Tables give the atomic electron affinity of chromium as 0.68 eV. The measured atomic electron affinity of dysprosium is 0.015 eV. Iodine has an atomic electron affinity of 3.06 eV. The measured atomic electron affinity of ruthenium is 1.05 eV. The measured atomic electron affinity of tungsten is 0.82 eV. The atomic electron affinity of zinc is not positive, as its atom forms no stable anion. What is the atomic electron affinity of iridium? It is 1.56 eV. Tables give the atomic electron affinity of scandium as 0.18 eV. The measured atomic electron affinity of palladium is 0.56 eV. The atomic electron affinity of lead is 0.36 eV.